With PBEsol, we obtain for hexagonal close-packed nickel (-2% biaxial strain in the (10-10) plane) (remark: without LO-TO splitting) a highest Γ-point phonon frequency of 329 1/cm.
Calculations on CoPt3 [Pm-3m] with r²SCAN (remark: without LO-TO splitting) yield a highest Γ-point phonon frequency of 198 1/cm.
With r²SCAN, we obtain for Rb5KSOTe [P4mm] (remark: without LO-TO splitting) a highest Γ-point phonon frequency of 312 1/cm.
Calculations on Pd5Ge [R32] with HSE06 (remark: without LO-TO splitting) yield a highest Γ-point phonon frequency of 225 1/cm.
Calculations on LiBaPO4 [P31c] with r²SCAN (remark: without LO-TO splitting) yield a highest Γ-point phonon frequency of 1086 1/cm.
Calculations on Cu3Au-type PdCu3 with HSEsol (remark: without LO-TO splitting) yield a highest Γ-point phonon frequency of 242 1/cm.
With r2SCAN+rVV10, we obtain for 6H-lead(II) iodide (remark: without LO-TO splitting) a highest Γ-point phonon frequency of 127 1/cm. In experiments on PbI2 (P-3m1), the highest zone-centre phonon is 93.97 cm⁻¹ (film, Raman spectroscopy).
Calculations on Ba2AuNiSb2 [P-6m2] with HSE12 (remark: without LO-TO splitting) yield a highest Γ-point phonon frequency of 168 1/cm.
Calculations on Ti2Pd3 [Cmcm] with r²SCAN (remark: without LO-TO splitting) yield a highest Γ-point phonon frequency of 269 1/cm.
With r²SCAN, we obtain for Y2MnS4 [Fd-3m] (remark: without LO-TO splitting) a highest Γ-point phonon frequency of 330 1/cm.
With PET-OMat-S (machine-learned potential), we obtain for TaAgGa2 [P4/mmm] (remark: without LO-TO splitting) a highest Γ-point phonon frequency of 197 1/cm.
With GFN1-xTB (tight binding), we obtain for In2GaAlP4 [Pm] (-3% uniaxial strain along [010], other dimensions held) (remark: without LO-TO splitting) a highest Γ-point phonon frequency of 397 1/cm.
With PBEsol, we obtain for BaAgSbSe3 [P21/m] (remark: without LO-TO splitting) a highest Γ-point phonon frequency of 168 1/cm.
Calculations on LaYZr2O7 [Imma] with r²SCAN (remark: has imaginary modes; without LO-TO splitting) yield a highest Γ-point phonon frequency of 763 1/cm.
With PBEsol, we obtain for 21H-silicon carbide (+1.5% biaxial strain in the (0001) plane) (remark: without LO-TO splitting) a highest Γ-point phonon frequency of 935 1/cm. In experiments on unstrained SiC (3C (zinc blende), F-43m), the highest zone-centre phonon is 797.5 cm⁻¹ (292 K, FTIR reflectance).
With r²SCAN, we obtain for KZn4SbO7 [P63mc] (remark: without LO-TO splitting) a highest Γ-point phonon frequency of 700 1/cm.
With r²SCAN, we obtain for LiMnAs [P4/nmm] (remark: without LO-TO splitting) a highest Γ-point phonon frequency of 353 1/cm.
Calculations on CsHgBiF6 [P312] with PET-MAD-S 1.6 (machine-learned potential) (remark: without LO-TO splitting) yield a highest Γ-point phonon frequency of 415 1/cm.
Calculations on LaMoO4F (lanthanum fluoride molybdate) [C2/m] with r²SCAN (remark: without LO-TO splitting) yield a highest Γ-point phonon frequency of 956 1/cm.
With r2SCAN+U, we obtain for inverse spinel nickel aluminum oxide [Imma] (remark: without LO-TO splitting) a highest Γ-point phonon frequency of 767 1/cm. Experiment gives NiAl2O4 (alloy, Fd-3m) a highest zone-centre phonon of 748 cm⁻¹ (nanostructure, Raman).
With PBEsol, we obtain for Ni2CuAl3 [Cmmm] (at 20 GPa) (remark: without LO-TO splitting) a highest Γ-point phonon frequency of 410 1/cm.
With r²SCAN, we obtain for K2NaAgF6 [Fm-3m] (remark: doubtful: the cells may be in different spin or electronic states, so their differences needn't come from the stated change; without LO-TO splitting) a highest Γ-point phonon frequency of 492 1/cm.
With SOGGA, we obtain for CdSiN2 [I-42d] (remark: without LO-TO splitting) a highest Γ-point phonon frequency of 901 1/cm.
With PBEsol, we obtain for Ti4SnN2O [P-6m2] (remark: without LO-TO splitting) a highest Γ-point phonon frequency of 642 1/cm.